Simulation summary

Ge3Se2S (C2/m, monoclinic) | HSE06 + spin-orbit coupling | σ3/τ (undoped, 300 K): 0.038 ×10¹⁸ per Ω m s | σ3/τ (undoped, 600 K): 0.68 ×10¹⁸ per Ω m s | σ3/τ (undoped, 900 K): 2.5 ×10¹⁸ per Ω m s
Zn2Ca4N (I4_1/amd, tetragonal) | DFT (r2SCAN) | calculated electronic band gap: 0.00 eV
RhLa3Si3 (C2/m, monoclinic) | DFT (r2SCAN) | mean Bader effective charge QB of La: 1.25 e | mean Bader effective charge QB of Rh: -1.13 e | mean Bader effective charge QB of Si: -0.87 e
ScAu3O6 (P-1, triclinic), gold-on-scandium antisite defect (AuSc) | r²SCAN with HSE06 band edges | acceptor ionization energy (0/−): 1.56 eV | charge-state transition level (0/−) under the CBM: 0.98 eV | charge-state transition level (−/2−) referenced to the VBM: 1.88 eV | charge-state transition level (−/2−) under the CBM: 0.66 eV
In2TeSe2 (I41md) | r²SCAN+rVV10 | rigidity modulus: 12 GPa | Young modulus: 29 GPa
CoF2 (P42/mnm) | r²SCAN+U | electron density-of-states effective mass: 23 m0 | effective density of states in the conduction band at room temperature: 2.7e+21 cm⁻³ | separation between the lowest conduction band and the next one of the same spin: 0.92 eV | hole effective mass mp*: 8.6 m0 | density-of-states mass md* for holes: 22 m0 | hole effective density of states (Nv) at room temperature: 2.7e+21 cm⁻³
OsNbLiGe (F-43m, cubic) | DFT (r2SCAN) | germanium 4p occupation number per atom: 3.1 | barycentre of the filled part of the Ge 4p band referenced to the valence band edge Ev: -3.79 eV
ZnPdSr2 (R3m, rhombohedral) | r²SCAN+rVV10 | real part ε1 of the complex permittivity for 633 nm light: -8.6 | imaginary part of the relative permittivity at 633 nm: 6.4
Tb2NCl2 (P-3m1, trigonal) | r²SCAN+D4 (remark: 4f levels left out) | calculated electronic band gap: 0.00 eV
NiHf2Si2 (Immm, orthorhombic), constrained to the Hf2PdSi2 lattice | hybrid DFT (HSE06) | minimum optical phonon frequency ω_min at the Γ point (imaginary modes negative): 117.2 cm⁻¹
C8H9F2N3O4 (P2_1, monoclinic) | hybrid DFT (HSE06) | calculated Eg^dir: 4.50 eV | bandgap calculated with spin–orbit coupling (SOC): 4.50 eV
Pd6Mg2B (P4/mmm, tetragonal) | DFT (r2SCAN) | avg. Bader vol. (Mg): 5.8 Å3 | avg. Bader vol. (Pd): 19.1 Å3 | avg. Bader vol. (B): 5.9 Å3
Hg2Pt (P4/mmm, tetragonal) | DFT (r2SCAN) (remark: metallic, and in good metals electrons carry most of the heat) | electron thermal conductivity ke at room temperature (WF law): 74 W m-1 K-1 | B/G: 3.46 | longitudinal acoustic velocity: 3.06 km s⁻¹ | vt: 1.40 km s⁻¹ | average sound velocity: 1.58 km s⁻¹ | θD: 167 K | κL,min: 0.41 W m-1 K-1; vs experiment: Debye temperature 167 K (tetragonal, from recoil-free fraction, two-phase HgPt + Hg2Pt sample, 199Hg Mössbauer spectroscopy)
LaRuSiN (P4/nmm) | DFT (r2SCAN) | wavelength of the reflectance dip: 680 nm | R at the reflectance dip: 27 %
MgRh3In2 (P4/mmm) | DFT (r2SCAN) | rigidity modulus: 79.0 GPa | Young modulus: 203 GPa | Poisson ratio (ν): 0.28 | mass density: 9.80 g/cm^3 | B: 155 GPa | elastic anisotropy index Aᵁ: 0.17
SrGdAuSe3 (Cmcm) | r²SCAN+rVV10 shifted to the HSE06 gap | refractive index na at 589 nm: 3.14 | refractive index nb at 589 nm: 3.04 | index of refraction along c at a wavelength of 589 nm: 3.13
Pm-3n Mo3Ga(100) on P63mc AlN(10-10) | r²SCAN+rVV10 (remark: this method failed a lab check: work of separation) | work of interfacial separation: 2.92 J m⁻²
PtSeCl (P4_2/mmc, tetragonal) | DFT (r2SCAN) | stiffness coefficient c11: 74.1 GPa | stiffness coefficient c12: 11.8 GPa | stiffness coefficient c13: 13.9 GPa | stiffness coefficient c33: 110 GPa | stiffness coefficient c44: 13.7 GPa | stiffness coefficient c66: 9.5 GPa
PdNaPS4 (I4/mcm, tetragonal) | MACE-MPA-0 (machine-learned potential) | atomic volume: 24.5 Å^3/atom; vs experiment: volume 23.33 Å³/atom (diffraction)
Pb2Al2O5 (Immm) | DFT (PBEsol) | mh* (harmonic average over directions): 1.906 m0
MoWTeSe3 (P-6m2, hexagonal) | r²SCAN+rVV10 | avg. Bader vol. (W): 14.6 Å3 | avg. Bader vol. (Mo): 14.7 Å3 | avg. Bader vol. (Te): 28.0 Å3 | avg. Bader vol. (Se): 24.6 Å3
cubic yttrium oxide (Ia-3, cubic), substitutional germanium impurity at the yttrium site (GeY), site 8a: 0 0 0 | DD-RSH-CAM | charge-state transition level (+/−) referenced to the VBM: 4.56 eV | charge-state transition level (+/−) under the CBM: 2.50 eV
RhSrSi (P4/nmm, tetragonal) | r²SCAN+rVV10 | interband ε2 at 0.5 eV: 17 | interband ε2 at 0.75 eV: 18 | interband ε2 at 1 eV: 27 | interband ε2 at 1.25 eV: 16 | interband ε2 at 1.5 eV: 17 | interband ε2 at 2 eV: 9.0
LaBa3Sb2O9 (P-3m1, trigonal) | DFT (r2SCAN) | N_5d(EF) of Ba in states/(eV·Ba atom): 0.004 | N_5d(EF) of La in states/(eV·La atom): 0.058 | N_4f(EF) of La in states/(eV·La atom): 0.021 | N_5s(EF) of Sb in states/(eV·Sb atom): 0.23 | N_5p(EF) of Sb in states/(eV·Sb atom): 0.072 | N_2p(EF) of O in states/(eV·O atom): 0.058
In8CoLi2 (P4/mmm, tetragonal) | DFT (r2SCAN) | mean Bader effective charge QB of Li: 0.88 e | mean Bader effective charge QB of Co: -0.47 e | mean Bader effective charge QB of In: -0.16 e
Sn2CaSr2 (P4/mbm, tetragonal) | DFT (r2SCAN) | rigidity modulus: 25.2 GPa | Young modulus: 60.5 GPa | Poisson ratio (ν): 0.20 | mass density: 4.25 g/cm^3 | B: 33.6 GPa | elastic anisotropy index Aᵁ: 0.34
BaCu2As2O8 (P2_1/c, monoclinic) | DFT (r2SCAN) | B0: 59 GPa
Ti2Fr2O5 (C2/m, monoclinic), for T = 300 K | r²SCAN+U | median group velocity of heat-carrying phonons along the direction of lowest thermal conductivity: 1.3 km s⁻¹ | median τ of heat-carrying phonons along the direction of lowest κ: 14 ps
L12 Fe3Ge | DFT (r2SCAN) | reflectance at a wavelength of 450 nm: 50 % | reflectance at a wavelength of 550 nm: 60 % | reflectance at a wavelength of 633 nm: 63 % | reflectance at a wavelength of 650 nm: 63 %
Zn3(BO3)(PO4) (zinc borate phosphate) (Cm, monoclinic) | DFT (r2SCAN) | powder d_eff: 0.54 pm/V | maximum SHG coefficient d for parallel pump and harmonic polarizations: 0.99 pm/V | Miller's delta: 0.060 pm/V
C14H16CdN2O6S (C2/c, monoclinic) | r²SCAN+rVV10 | electron band mass: 5.40 m0
VSc3O6 (Ibca, orthorhombic) | r²SCAN+U | calculated electronic band gap: 1.66 eV